Calculated properties

Formula & Space group & Case & Theory & Cell volume per atom [Å^3/atom] & observed \\
\hline
TbP₅O₁₄ & P2₁/c, No. 14 & - & r2SCAN & 12.5 & - \\
CaCu2O4 & I41/a & - & r2SCANh & 10.8 & - \\
Mg3Y2Lu2Co2 & C2/m & C2/m order with 75% unlike pairs & PET-OMat-S (machine-learned potential) & 23.3 & - \\
tetragonal Cr₂B & - & - & PBEsol & 9.1 & volume 9.67 Å³/atom (diffraction) \\